First-principles data

NiAs-type TeTi (without spin polarization) was studied in r2SCAN, where its mass per unit volume equals 6.83 g/cm³, its cohesion energy equals 4.16 eV/atom and its density of states at the Fermi level equals 0.81 per eV per atom.
Within the Bethe-Salpeter equation (on r2SCAN's bands), ilmenite O3SnTi is found to have a Bethe-Salpeter binding energy Eb of the first singlet exciton of 0.227 eV, an E(first bright exciton) − E(S1) of 0.000 meV and a singlet–triplet energy gap ΔEST of 9.7 meV.
CdHgSe2 (space group P-4m2) (at 2 GPa) was studied in LDA, where its dilatation ΔV/V equals -3.144 %.
Within r2SCAN, B19 CuNiTi2 (space group Pmm2) is found to have a mass per unit volume of 6.62 g/cm³, an energy above the lowest-energy combination of other phases of 51 meV atom⁻¹, a cohesion energy of 4.70 eV/atom and a density of states at the Fermi level of 0.54 per eV per atom.
BaPdH3 (space group Pm-3m) was studied in r2SCAN, where its mass per unit volume equals 6.54 g/cm³, its energy above the lowest-energy combination of other phases equals 21 meV atom⁻¹, its cohesion energy equals 3.17 eV/atom and its density of states at the Fermi level equals 0.15 per eV per atom.
Al4NbCN4 (space group P3m1) was studied in PBEsol, quasi-harmonic to first order, where its direction-averaged linear CTE at 300 K from PBEsol equals 3.8 ppm/°C, its mean linear CTE (300–1000 K, PBEsol) equals 5.5 ppm/°C, its PBEsol Grüneisen parameter γ at 300 K equals 0.97 and its thermal pressure coefficient αK_T at 300 K (PBEsol) equals 2.44 MPa/K.
Within r2SCAN, olivine-type Fe2Se4Si is found to have a site magnetic moment (max.) of 3.41 μ_B, a magnetization of 0.00 T and an E(lowest non-FM order) − E(FM) of -85 meV per magnetic atom. As measured, Fe2Se4Si (Pnma) has an ordered moment of 4.04 μB (olivine-type orthorhombic, for Fe, 80 K, powder neutron diffraction).
Within r2SCAN+rVV10, Ba2ZnN2 (space group Ibam) is found to have a mass per unit volume of 6.51 g/cm³ and a cohesion energy of 3.60 eV/atom.
Within r2SCAN+rVV10, Br6GeMgRb2 (space group Pc) is found to have a mass per unit volume of 3.97 g/cm³, an energy above the lowest-energy combination of other phases of 23 meV atom⁻¹ and a cohesion energy of 3.14 eV/atom.
CoCsS6Sn2 (space group P-31m) was studied in PBE, where its computed smallest valence-to-conduction band separation at the same k-point equals 1.52 eV.
3R-AlCuO2 (+1.5% [11-20] uniaxial strain) was studied in PBEsol, where its wavenumber of the lowest-lying optical phonon at the Brillouin zone centre (negative if imaginary) equals 152.8 cm⁻¹, its average κL at 300 K equals 55.86 W/m-K, its κL (⊥ c, 300 K) equals 49.88 W/m-K, its c-axis lattice thermal conductivity at 300 K equals 67.80 W/m-K and its κl,avg (300 K, no isotope scattering) equals 56.63 W/m-K. Measurements on unstrained AlCuO2 (delafossite, R-3m) find a thermal conductivity of 3.5 W/(m K) (298 K, bulk material) and a thermal conductivity of 3.5 W/(m K) (298 K).
B6CrV2 (space group P6/mmm) (wavelength: 633, thickness: 10) was studied in PBEsol, where its lowest plasma energy ħω_p over all polarisations equals 3.47 eV, its Ep,mid/Ep,max of the three principal plasma energies equals 0.74, its reflectance at 633 nm equals 60 %, its −ε1/ε2 at 633 nm equals 0.45, its CIELAB L* equals 78 and its a* (CIE 1976 L*a*b*) equals 5.
half-Heusler NiSbSc (space group F-43m) was studied in PBEsol, where its wavenumber of the lowest-lying optical phonon at the Brillouin zone centre (negative if imaginary) equals 204.6 cm⁻¹, its average κL at 300 K equals 15.04 W/m-K and its κl,avg (300 K, no isotope scattering) equals 15.52 W/m-K. In experiments on it, the thermal conductivity is 8.1 W/(m K) (295 K, measured total).
Within HSE06, ordered Mg0.5Zn0.5O (space group P4/mmm) is found to have a net spin moment of 0.00 μB/atom.
Within PBE, ErIr4ScSi4 (space group Pmma) is found to have an E_form of -0.99 eV/atom.
body-centered cubic Au was studied in r2SCAN, where its net spin moment equals 0.00 μB/atom.
MgS4Sc2 (space group Fd-3m) was studied in r2SCAN (remark: without LO-TO splitting), where its highest optical phonon frequency at Γ equals 363 cm⁻¹.
Within r2SCAN, AsRb (space group P21/c) is found to have a mean atomic volume of 34.5 Å³ per atom. In experiments on AsRb (P212121), the volume is 34.27 Å³/atom (diffraction).
wurtzite GaP (space group P63mc) was studied in HSE06@PBE, where its computed Eg^dir equals 2.159 eV. Measurements on GaP (P63mc) find a band gap of 2.19 eV (nanostructure, film, 10 K, photoluminescence excitation).
Within spin-polarised G0W0 from HSE06 (with PBEsol+U's spin-orbit coupling added), La2Mn2O3S2 (space group I4/mmm) (start: HSE06) is found to have a HSE06+G0W0 band gap with spin-orbit coupling of 3.26 eV, a conduction-band-edge exchange splitting ΔEex (G₀W₀/HSE06 + SOC) of 0.00 eV and an offset of the lowest unoccupied d level above the conduction band edge from HSE06-based G₀W₀ including spin-orbit coupling of 0.00 eV.
Within r2SCAN, NaCo2O4 (space group Fd-3m) is found to have an E_form of -1.34 eV/atom.
TiCl3 (space group P-1) was studied in r2SCAN+U (remark: the magnetic order is undecided), where its site magnetic moment (max.) equals 0.82 μ_B, its magnetization equals 0.00 T and its E(lowest non-FM order) − E(FM) equals 0.0 meV per magnetic atom.
Within r2SCAN+rVV10, KP4Ru4 (space group Cmmm) is found to have a mean atomic volume of 21.5 Å³ per atom.
SrZn2Sb2 (space group P-3m1) (on the lattice of CaZn2Sb2) was studied in WC (remark: doubtful), where its average DOS within approximately ±0.2 eV of the Fermi level equals 0.045 states/eV per atom.